DFT results

Formula  Symmetry  Functional  Result  measured
AgTi3S6  P-31c  r²SCAN  shear modulus 26.9 GPa; Young's modulus 69.0 GPa; Poisson ratio 0.28; density 3.76 g/cm³; hydrostatic bulk modulus 47.6 GPa; universal anisotropy index 3.3  -
LaAu6Al3  P1  r²SCAN  shear modulus 28.1 GPa; Young's modulus 77.6 GPa; Poisson ratio 0.38; density 11.9 g/cm³; hydrostatic bulk modulus 105 GPa; universal anisotropy index 1.5  -
TiNbGe2Sb2  P4mm  r²SCAN  shear modulus 89.5 GPa; Young's modulus 215 GPa; Poisson ratio 0.20; density 7.73 g/cm³; hydrostatic bulk modulus 119 GPa; universal anisotropy index 0.13  -
Nd2Ni5B4  C2/m  r²SCAN  shear modulus 75.4 GPa; Young's modulus 195 GPa; Poisson ratio 0.29; density 7.66 g/cm³; hydrostatic bulk modulus 157 GPa; universal anisotropy index 0.65  -
Ca2GaTaO6  C2/m  r²SCAN  shear modulus 92.9 GPa; Young's modulus 239 GPa; Poisson ratio 0.29; density 6.14 g/cm³; hydrostatic bulk modulus 185 GPa; universal anisotropy index 0.11  -
NaY4BiTe4  R-3m  r²SCAN  shear modulus 26 GPa; Young's modulus 66 GPa  -
Zr8Sn4CN3  P-3m1  GGA-PBEsol  shear modulus 79 GPa; Young's modulus 201 GPa  -
Al12Si  Im-3  r²SCAN  shear modulus 30.7 GPa; Young's modulus 81.6 GPa; Poisson ratio 0.33; density 2.71 g/cm³; hydrostatic bulk modulus 79.5 GPa; universal anisotropy index 0.01  -
Ti2MnCu  P4/mmm  r²SCAN  shear modulus 58.0 GPa; Young's modulus 156 GPa; Poisson ratio 0.34; density 6.53 g/cm³; hydrostatic bulk modulus 165 GPa; universal anisotropy index 0.16  -
Sc5Co4Zn  P4/mmm  r²SCAN  shear modulus 60.4 GPa; Young's modulus 149 GPa; Poisson ratio 0.23; density 5.40 g/cm³; hydrostatic bulk modulus 93.6 GPa; universal anisotropy index 0.00  -
Bi3Te2Se2  C2/m  r²SCAN+rVV10  shear modulus 7.3 GPa; Young's modulus 20.2 GPa; Poisson ratio 0.38; density 7.19 g/cm³; hydrostatic bulk modulus 27.1 GPa; universal anisotropy index 1.9  -
Ca5Mg4Zn  P4/mmm  r²SCAN  shear modulus 16.2 GPa; Young's modulus 40.6 GPa; Poisson ratio 0.26; density 2.02 g/cm³; hydrostatic bulk modulus 27.9 GPa; universal anisotropy index 3.1  -
Zr4GeSi3  Pm  r²SCAN  shear modulus 93.3 GPa; Young's modulus 230 GPa; Poisson ratio 0.23; density 6.04 g/cm³; hydrostatic bulk modulus 144 GPa; universal anisotropy index 0.39  -
Ta4In  C2/m  r²SCAN  shear modulus 60.7 GPa; Young's modulus 163 GPa; Poisson ratio 0.35; density 14.9 g/cm³; hydrostatic bulk modulus 176 GPa; universal anisotropy index 1.5  -
NbMo4  R-3m  r²SCAN  shear modulus 112 GPa; Young's modulus 293 GPa  -
Y2MgPtO6  R3  r²SCAN  shear modulus 60.1 GPa; Young's modulus 156 GPa; Poisson ratio 0.30; density 6.87 g/cm³; hydrostatic bulk modulus 111 GPa; universal anisotropy index 1.3  -
MgGaSn2  P4/mmm  r²SCAN  shear modulus 8.2 GPa; Young's modulus 23.5 GPa; Poisson ratio 0.42; density 5.96 g/cm³; hydrostatic bulk modulus 50.7 GPa; universal anisotropy index 1.5  -
Ba2V4Te3O18  C2/c  r²SCAN  shear modulus 22.5 GPa; Young's modulus 55.9 GPa; Poisson ratio 0.24; density 4.62 g/cm³; hydrostatic bulk modulus 33.2 GPa; universal anisotropy index 1.1  -
CaPdPt2Si2  P-3m1  r²SCAN  shear modulus 45.4 GPa; Young's modulus 121 GPa; Poisson ratio 0.33; density 9.42 g/cm³; hydrostatic bulk modulus 105 GPa; universal anisotropy index 1.6  -
TiAl3  P63/mmc  r²SCAN  shear modulus 76.3 GPa; Young's modulus 187 GPa; Poisson ratio 0.23; density 3.43 g/cm³; hydrostatic bulk modulus 113 GPa; universal anisotropy index 0.03  TiAl3 (tI8, I4/mmm): shear modulus 93 GPa (polycrystal, average of single-crystal constants), bulk modulus 105.6 GPa (polycrystal, average of single-crystal constants); TiAl3 (I4/mmm): Young's modulus 215 GPa, Poisson's ratio 0.196 (ultrasonic pulse echo), density 3.3 g/cm³
C5H6N2NiO6  P-1  r²SCAN+U+rVV10  shear modulus 18.7 GPa; Young's modulus 48.3 GPa; Poisson ratio 0.29; density 2.24 g/cm³; hydrostatic bulk modulus 24.7 GPa; universal anisotropy index 8.5  -
Li3Sr2NbN4  Pnnm  r²SCAN  shear modulus 54.2 GPa; Young's modulus 136 GPa; Poisson ratio 0.25; density 4.22 g/cm³; hydrostatic bulk modulus 91.4 GPa; universal anisotropy index 0.13  -
ScAgSb2  P4/nmm  r²SCAN  shear modulus 26.4 GPa; Young's modulus 70.6 GPa; Poisson ratio 0.34; density 7.21 g/cm³; hydrostatic bulk modulus 68.6 GPa; universal anisotropy index 0.78  -
PtP2S6  R3  r²SCAN+rVV10  shear modulus 19.0 GPa; Young's modulus 47.6 GPa; Poisson ratio 0.25; density 4.01 g/cm³; hydrostatic bulk modulus 24.8 GPa; universal anisotropy index 7.1  -